## Ag(111) on Ta-ended Ta2B(001) (CuAl2 structure)
r2SCAN+rVV10 results
W_sep: 3.28 J m-2
min(W_sep, 2γ_metal): 2.48 J m-2
θ_c: 0 °
interfacial distance: 2.43 Å

## Cu₂MnHfS₄ [I4̄2m], -1% biaxial strain in the (010) plane
vdW-DF-C09 results
maximum local spin moment: 4.260 μ_B

## Bi(011̄2) grown on Mg₂Sn(110)
r2SCAN+rVV10 results
remark: this method failed a lab check: work of separation
W_sep: 0.79 J m-2

## LaYPd₂ [Amm2]
DFT (LDA) results
electronic density of states near the Fermi level (within about 0.2 eV): 0.678 states/eV per atom
Fermi velocity averaged over the Fermi surface: 4.414 10⁵ m/s

## K(110) bonded to ZrO₂(001) (tetragonal zirconia type)
r2SCAN+rVV10 results
remark: this method failed a lab check: a work of adhesion's change between two substrates
W_sep: 0.59 J m-2
min(W_sep, 2γ_metal): 0.26 J m-2
θ_c: 0 °

## Ni9RuCu2 [P-3m1], (10-11) surface
DFT (r2SCAN) results
WF: 4.71 eV

## Y₃Si₂N₃O₄ [I4̄m2]
MACE-MPA-0 (machine-learned potential) results
volume: 10.7 A^3/atom

## La₃MoO₇ [Pmn2₁]
r2SCAN+U results
electron mass parallel to the b-axis: 2.1 m_0
electron effective mass m_e* along the c direction: 20 m_0
electron effective mass along [100]: 22 m_0

## silica [Ia3̄d], +0.75% biaxial strain in the (111) plane
DFT-PBEsol results
volume: 17.5 A^3/atom
measured: unstrained SiO2 (P3221): volume 12.56 Å³/atom (298 K, diffraction)

## Co₄PdPt₅ [P4/mmm]
DFT (r2SCAN) results
stiffness matrix element C11: 454 GPa
stiffness matrix element C12: 92.0 GPa
stiffness matrix element C13: 167 GPa
stiffness matrix element C33: 316 GPa
stiffness matrix element C44: 109 GPa
stiffness matrix element C66: 38.3 GPa

## ordered BaSn₀.₅Ge₀.₅ [P2₁/m]
DFT (r2SCAN) results
mean interband ε″ (800–2500 nm): 9.6

## Cs23Ti12O35 [Cm]
r2SCAN+U results
volume: 23.4 A^3/atom

## BaGa₂Ge₂O₈ [C2/c]
hybrid DFT (HSE06) results
high-frequency dielectric constant: 2.78
optical refractive index: 1.67
refractive index anisotropy (Δn): 0.021
sub-gap reflectivity R: 0.062
optical polarizability: 18.2 Å³ per formula unit

## CaNiAs [P6̄m2]
DFT (r2SCAN) results
reflectance trough wavelength: 550 nm
reflectance at the dip minimum: 38 %

## bismuth antimonide [R3̄m]
r2SCAN+rVV10 results
hyperbolic bandwidth: 0.00 eV
chroma C*: 3
L* colour parameter: 90
a*: -3
b* color value (+ yellow, − blue): -2
minimum plasma energy over polarizations: 2.02 eV

## NbMo₂Si₆ [C222], neutral V(Si) defect (next to 4 Mo, 1 Nb and 5 Si), 36-atom cell
DFT (r2SCAN) results
average displacement of first-nearest-neighbor atoms away from the defect site: -0.048 Å
max. displacement of host atoms: 0.211 Å

## AgIrS2 [P21/m], at 300 K
DFT (r2SCAN) results
median free path ℓ of the phonons that carry heat: 34 nm
thermal-conductivity-weighted median phonon group velocity: 2.7 km s⁻¹
median lifetime of heat-carrying phonons: 13 ps

## (010)-oriented Al₃BN₄ surface [Cm], terminated by Al₃BN₄ over Al₃BN₄
DFT (r2SCAN) results
calculated E_g(surface): 3.32 eV

## Sr₂BiH [P4/nmm]
r2SCAN+rVV10 results
electron DOS effective mass: 0.81 m_0
300 K effective density of conduction-band states N_C: 1.8e+19 cm⁻³
gap to the next-higher conduction band: 0.00 eV
hole mass: 0.65 m_0
DOS effective mass m*_DOS (holes): 2.3 m_0
VB effective density of states at 300 K: 8.8e+19 cm⁻³

## ordered Hf₀.₇₅Ti₀.₂₅Se₂ [R3̄m]
r2SCAN+rVV10 shifted to the HSE06 gap results
calculated offset of the absorption onset above the band gap: 0.09 eV
direct absorption edge (α = 10 μm⁻¹): 1.79 eV
optical absorption coefficient for vertical transitions at a wavelength of 589 nm: 21 per μm
ideal solar cell efficiency for a 0.5 μm thick absorber with direct absorption only: 21.0 %

## SrNiP2O7 [P21/c]
r2SCAN+U results
remark: the magnetic order is undecided
maximum local magnetic moment: 1.71 μ_B
saturation magnetization: 0.00 T
magnetic energy difference ΔE = E_other − E_FM (lowest-energy other order): -1 meV per magnetic atom

## Zn₃Se₂S [Cc]
DFT (r2SCAN) results
net spin moment: 0.00 μB/atom

## InVO4 [Cmcm], wavelength: 190, thickness: 2000, diameter: 50, bias: 3, gap: HSE06, bands: semilocal
a photodiode's simulation (drift-diffusion, with HSE06's gap and AMSET on r2SCAN's bands) results
photodiode 3 dB bandwidth: 0.64 GHz
quantum efficiency under 190 nm illumination: 100 %
bandwidth-efficiency product (BEP): 0.64 GHz
J_sat: 39.3 A/cm²

## alumina [C2/c]
DFT (r2SCAN) results
elastic shear modulus: 116 GPa
Young's modulus of elasticity: 290 GPa
measured: Al2O3 (phase not stated): shear modulus 155 GPa (ceramic, 99.9% pure), Young's modulus 400 GPa (platelets)

## (100)-oriented Sc₄SbTe₃ surface [I4/mmm], 5.8 Å film
hybrid DFT (HSE06) results
remark: doubtful: it includes the strain energy of another functional's geometry
specific surface energy: 0.30 J m-2

## TlCuPdCl₆ [C2]
hybrid DFT (HSE06) results
max. abs. magnetic moment per Cu atom (within atomic spheres): 0.67 μ_B
max. abs. magnetic moment per Pd atom (within atomic spheres): 0.55 μ_B
max. abs. magnetic moment per Cl atom (within atomic spheres): 0.19 μ_B

## sillenite-type Bi₁₂TiO₂₀, N(O) defect, site 8c at 0.19 0.19 0.19, in the growth that favours it most
r2SCAN with HSE06 band edges results
defect formation energy E^f for a mid-gap Fermi level: 2.77 eV

## tetragonal GeO₂(100) grown on InS(010)
r2SCAN+rVV10 results
W_sep: 1.10 J m-2
shortest interatomic distance across the interface: 2.12 Å
interfacial dipole energy: 0.513 eV

## Li₂₃Sr₆ [Fm3̄m]
DFT (r2SCAN) results
electron count per formula unit in the interstitial region: 24.62

## Hf₂Ru₆C [Fm3̄m]
DFT (r2SCAN) results
electrical resistivity at 300 K: 19.2 μΩ-cm

## Nb6PdAu [Pm-3]
DFT (r2SCAN) results
DOS(E_F): 1.39 per eV per atom

## m-zirconia
QSGW with the vertex results
QP energy gap at the vertex-corrected QSGW level: 6.26 eV
E_g^dir (QSGW + vertex): 6.30 eV
measured: band gap 5.5 eV, smallest direct gap 5.3 eV (monoclinic, electron energy loss spectroscopy)